Computed values

With DFT-PBEsol, we obtain for marcasite FeS2 (-1.5% uniaxial strain along [001]) a lowest optical phonon at the zone centre (negative if imaginary) of 210.2 cm⁻¹, a mean lattice thermal conductivity at 300 K of 67.45 W/(m K) and a mean lattice thermal conductivity at 300 K with a single isotope of each element of 73.31 W/(m K). Experimentally, unstrained FeS2 (Pa-3) has a thermal conductivity of 47.8 W/(m K) (single crystal, 295 K).